The measured electron affinity of cobalt is 0.66 eV. What is the electron affinity of nickel? It is 1.16 eV. Copper has an electron affinity of 1.24 eV. What is the electron affinity of zinc? It is zero or negative, since the atom doesn't bind an extra electron.